compound & space group & system & observed & functional & volume [Å³ per atom] \\
\hline
Al1 As2 In3 Sb2 & C2 & - & - & SevenNet-0 (machine-learned potential) & 31.2 \\
N1 Nd1 & P6$_3$/mmc & - & N1 Nd1 (Fm-3m): volume = 16.90 Å³/atom (diffraction) & r2SCAN & 19.9 \\
Au7 Pd1 & Fm$\bar{3}$m & - & - & r2SCAN+rVV10 & 16.9 \\
O3 W1 & P$\bar{4}$2$_1$m & under biaxial strain of +0.5% in the (110) plane & unstrained O3 W1 (P21/c): volume = 13.22 Å³/atom (diffraction) & r2SCAN & 14.1 \\
Cu1 Ni4 Pt15 & P4/mmm & - & - & r2SCAN & 14.3 \\
Mg1 N2 Sc2 Y4 Zn1 & I4/mmm & - & - & r2SCAN & 20.8 \\
Li2CuP4O12 & P-1 & - & - & r2SCAN+U & 11.8 \\
Cu2MnSn & Fm-3m & - & volume = 14.72 Å³/atom (diffraction) & r2SCAN & 14.9 \\
Ag7 Ga2 Mg3 & I4/mmm & - & - & r2SCAN & 17.3 \\
Te3 Ti2 & R$\bar{3}$ & under biaxial strain of +1.5% in the (10$\bar{1}$0) plane & - & PET-OMat-S (machine-learned potential) & 26.1 \\
Bi1 K2 Li4 Sb1 & Pmm2 & - & - & r2SCAN+rVV10 & 27.7 \\
SrAg3Al2 & P6/mmm & - & - & PBEsol & 20.1 \\